Computed values

tetragonal LaVO4 (#141), substitutional Zr impurity at the La site (Zr_La), defect formation energy minimized over growth conditions by r²SCAN with HSE06 band edges (remark: further charges may be stable) → formation energy with Fermi level in mid gap -0.08 eV
zinc-blende GaAs (F-43m), O on As's site next to Te on As's site by HSE06 (remark: the host may rearrange around O_As–Te_As(0)) → metastable transition level above valence band (+1/0) 0.13 eV, metastable transition level below conduction band (+1/0) 1.22 eV
orthorhombic Cu3VTe2S2 (#35) by r2SCAN → electronic permittivity 8.73, ionic permittivity 0.50, refractive index 2.95, birefringence 0.301, reflectance below the gap 0.244, electronic polarisability 30.9 Å³ per formula unit
trigonal BaSrZn2Ga2 (#164) by r2SCAN → electrons per atom (filled shells, Ba 5p) 6.0, band centre from the Fermi level (filled shells, Ba 5p) -13.69 eV, electrons per atom (filled shells, Zn 3d) 10, band centre from the Fermi level (filled shells, Zn 3d) -7.23 eV, electrons per atom (filled shells, Ga 4s) 1.6, band centre from the Fermi level (filled shells, Ga 4s) -5.87 eV
PdInGa (Pnma) by r2SCAN → colour CIELAB (L*) 84, colour CIELAB (a*) 2, colour CIELAB (b*) 0.00, colour CIELAB (C*) 2
C2/m Y2Si2O7(010) on Fm-3m ZrO2(111) by r²SCAN+rVV10 with HSE06 band edges → valence offset (film less substrate) 0.35 eV, conduction offset (film less substrate) 1.97 eV
tetragonal Zr5Au3 (#123) by r2SCAN → volume 20.8 Å³/atom
monoclinic Zr(PO4)F (#15) by r2SCAN → elastic constant (C46) -6.3 GPa
Ga3AlN2P2 (Amm2), Pb substituting for Al, 1 in 4 by HSE06 (remark: doubtful: it includes the strain energy of another functional's geometry) → substitution energy 3.69 eV
Ge0.933Mg0.067Te (#160), randomly mixed alloy by HSE06 → gaps to the conduction edge at other points (near k = (0.37, 0, 0.44)) 1.14 eV, gaps to the conduction edge at other points (zone-boundary point k = (0, 0, 1.5)) 1.20 eV
SrTeO4 (P2/c) by PET-MAD-S 1.6+D3(BJ) (machine-learned potential) → volume 14.4 Å³/atom [measured: SrTeO4 (Pbcn): volume 15.40 Å³/atom (295 K, diffraction)]
BaMg2Si2 (I4/mmm), (101) surface, ending in half a plane of Ba over Mg by r2SCAN → surface energy 0.87 J/m2
tetragonal TiPd12Ag3 (#123) by r2SCAN → mean Bader charge (Ti) 1.62 e, mean Bader charge (Pd) -0.17 e, mean Bader charge (Ag) 0.15 e
MgHgS2 (P3m1) by r2SCAN → rms displacement at 298 K (Mg, c) 0.130 Å, rms displacement at 298 K (Mg, perpendicular to c) 0.120 Å, rms displacement at 298 K (Hg, c) 0.163 Å, rms displacement at 298 K (Hg, perpendicular to c) 0.175 Å, rms displacement at 298 K (S, c) 0.122 Å, rms displacement at 298 K (S, perpendicular to c) 0.125 Å
stannite-type Cu2ZnSiTe4 by r2SCAN → density 5.71 g/cm³, energy above competing phases 12 meV/atom, cohesive energy 3.11 eV/atom [measured: density 5.77 g/cm³ (stannite, 300 K, X-ray)]
NiSO4·H2O (C2/c), at 300 K by r²SCAN+U → frequency below which heat is carried (50%) 71 cm-1
ScHfZr4Si4 (P4/m) by r2SCAN → field gradient Vzz (Sc) 1.19 ×10²¹ V/m², field gradient's asymmetry (Sc) 0.00, quadrupole coupling size (Sc) 6.35 MHz, highest NQR line (Sc) 1.36 MHz, field gradient Vzz (Hf) 4.84 ×10²¹ V/m², field gradient's asymmetry (Hf) 0.00
film of cubic LaPb3(100) on rhombohedral Al2O3(01-12) by r²SCAN+rVV10 → shortest distance across 2.59 Å, interface dipole 0.17 eV
monoclinic Sr2Au9Al3 (#15) by r2SCAN → nearest neighbours (Au–Al) 2.65 Å, nearest neighbours (Sr–Au) 3.12 Å
orthorhombic ScTiAu6 (#25) by r2SCAN → elastic constant (C11) 233 GPa, elastic constant (C12) 108 GPa, elastic constant (C13) 101 GPa, elastic constant (C22) 188 GPa, elastic constant (C23) 129 GPa, elastic constant (C33) 242 GPa
trigonal AgHgBiF6 (#143) by r2SCAN (remark: doubtful) → hole mass (harmonic mean over directions) 6.930 m_e
tetragonal PrBi2O4Br (#123) by r2SCAN → highest phonon frequency 548 cm-1, highest longitudinal phonon frequency at gamma 521 cm-1, mean phonon frequency 242 cm-1, Debye temperature of the mean phonon frequency 465 K, widest phonon gap 0 cm-1, zero point energy 45.1 meV/atom
ZrF4 (P42/m) by r2SCAN → elastic constant (C11) 249 GPa, elastic constant (C12) 42.7 GPa, elastic constant (C13) 16.1 GPa, elastic constant (C33) 311 GPa, elastic constant (C44) 24.1 GPa, elastic constant (C66) 71.6 GPa
cubic Cs4Mn3InCl12 (#229) by HSE06 → calculated band gap 0.94 eV
monoclinic Sr8Fe2Ru2O13 (#12), temperature: 600 K by r²SCAN+U → frequency below which heat is carried in 100 nm grains (50%) 66 cm-1, frequency below which heat is carried in 100 nm grains (90%) 246 cm-1
monoclinic Ag2In2Te3Se (#5) by r²SCAN+rVV10 → bulk over shear modulus 3.47, longitudinal sound speed 3.30 km/s, transverse sound speed 1.51 km/s, mean sound speed 1.70 km/s, Debye temperature 159 K, minimum lattice thermal conductivity 0.35 W/(m K)
trigonal Gd3N2S (#164) by r2SCAN → field gradient Vzz (N) 0.30 ×10²¹ V/m², field gradient's asymmetry (N) 0.00, quadrupole coupling size (N) 0.147 MHz, highest NQR line (N) 0.110 MHz, field gradient Vzz (S) 1.77 ×10²¹ V/m², field gradient's asymmetry (S) 0.00
trigonal Li2OsBr6 (#162) by r²SCAN+rVV10 → electron mass (in the ab plane) 4.5 m_e, electron mass (along c) 12 m_e
rhombohedral LiSrTeBr (#166) by r²SCAN+rVV10 → electron mass (in the ab plane) 0.43 m_e, electron mass (along c) 1.1 m_e
orthorhombic Ca3InP3 (#62), substitutional C impurity at the P site (C_P), direct coordinates 0.05 0.25 0.37, Wyckoff symbol 4c by r²SCAN with HSE06 band edges (remark: further charges may be stable) → unpaired electrons (charge 0) 1, unpaired electrons (charge -1) 0.00
EuMnOTe2 (C2/m) by r2SCAN → magnetisation 1.05 T, spin polarisation at Fermi level 93 %
cubic AlP(110)/orthorhombic Sr2Nb2O7(010) by r²SCAN+rVV10 with HSE06 band edges → valence offset (film less substrate) 3.27 eV, conduction offset (film less substrate) 1.48 eV